crystal	symmetry	case	theory	remark	result	experimental value
Pr21Fe8C12Bi7	Fm-3m	-	r2SCAN meta-GGA	-	real relative permittivity (n² − k²) at 633 nm 6.3; dielectric loss factor ε″ at 633 nm wavelength 12	-
ZrAs8O18	C2/c	-	r2SCAN meta-GGA	-	electron mass parallel to the b-axis 0.76 m₀; electron effective mass along [001] 4.6 m₀; effective electron mass along a* 29 m₀	-
TcFe2Pd5	I4/mmm	-	r2SCAN meta-GGA	-	highest magnetic moment on any atom 3.48 μ_B; magnetic polarization J 0.00 T; modulus of the electron spin polarization P(E_F) 0.00 %; lowest energy among non-FM spin configurations, referenced to FM -43 meV per magnetic atom	-
cubic calcium fluoride	-	-	revTPSS	-	shear modulus of a randomly oriented polycrystal 41.7 GPa; isotropic modulus of elasticity E 107 GPa; ν (polycrystalline) 0.280; second-order elastic constant C11 159 GPa; second-order elastic constant C12 41.7 GPa; second-order elastic constant C13 41.7 GPa	shear modulus = 42 GPa (cubic, polycrystal, 293 K), Young's modulus = 110 GPa, Poisson's ratio = 0.283 (fluorite, 298 K, Hill average of single-crystal constants, pulse ultrasonic), C11 = 164 GPa, C12 = 44 GPa (single crystal, 298 K, adiabatic)
BaSi7P10	P1	holes	r2SCAN with spin–orbit coupling	The undoped crystal's own electrons and holes change the coefficient by 10 μV/K or more up to 10¹⁸ per cm³ at 900 K, and the second set's often at heavier doping and lower temperature too. Those values hang on the gap, and on giving electrons and holes the same relaxation time. r2SCAN usually makes a gap too narrow. HSE06 gives these bands a gap of 1.38 eV	Seebeck coefficient α for a doping density of 1e+18/cm³ at 600 K 671 uV/K; Seebeck coefficient α for a doping density of 1e+19/cm³ at 600 K 473 uV/K; Seebeck coefficient α for a doping density of 1e+20/cm³ at 600 K 276 uV/K; Seebeck coefficient α for a doping density of 1e+21/cm³ at 600 K 87 uV/K	-
Au2O3(110)/GaAs(110) heterointerface	-	-	r2SCAN+rVV10 with HSE06 band edges	-	valence band discontinuity ΔE_v (positive if higher in Au2O3) -0.720 eV; conduction band discontinuity ΔE_c (positive if higher in Au2O3) 0.475 eV	-
ScTiSb	I4/mmm	-	r2SCAN meta-GGA	-	volume 21 Å³/atom	-
Ti2V3C4	C2/m	(101) slab, V termination above Ti2VC4	r2SCAN meta-GGA	-	out-of-plane displacement of outer vanadium atoms (positive away from the slab centre) -0.22 angstrom	-
CuCd2V2O8	P-1	-	r2SCAN meta-GGA	-	computed E_g 1.6 eV	-
Ca2SeH2	P-3m1	-	WC	-	orientationally averaged effective hole mass (harmonic average) 0.456 m₀	-
CaZnSnF6	P312	-	HSE06 hybrid DFT	-	computed E_g^dir 5.14 eV; computed E_gap with SO coupling 4.84 eV; computed smallest same-k valence-to-conduction gap with SOC 5.11 eV	-
Na2GeP2	Ibam	-	r2SCAN shifted to the HSE06 gap	-	static index of refraction (electronic only) 2.59; high-frequency relative permittivity 6.73; n at 589 nm 3.00; long-wavelength Δn 0.397; birefringence value (Δn) at λ = 589 nm 0.439; direct absorption onset at α = 1 μm⁻¹ 2.15 eV	-
Ag5Al3	R3m	Li replacing Ag (Li(Ag)) (site 4 of 5), 1 out of 20	MACE-MPA-0 (machine-learned potential)	-	energy of substitution -0.4 eV	-
TiSn3Se8	P2/m	+3.6% uniaxial strain along [100], other dimensions held	rVV10	-	lowest optical phonon frequency at Γ (imaginary shown as negative) -78.55 cm^-1	-
zirconium monogermanide (ZrGe)	Pnma	-	WC	doubtful: it includes the strain energy of another functional's geometry	formation enthalpy -0.9 eV atom⁻¹	-
CuNb13O33	C2/m	holes	HSE06 with spin–orbit coupling	The holes are so heavy that they may hop rather than move in bands, which the calculation assumes	(PF/τ)_max (300 K) 2.8 ×10¹⁰ W/(m K² s); (PF/τ)_max (600 K) 3.6 ×10¹⁰ W/(m K² s); (PF/τ)_max (900 K) 3.8 ×10¹⁰ W/(m K² s)	-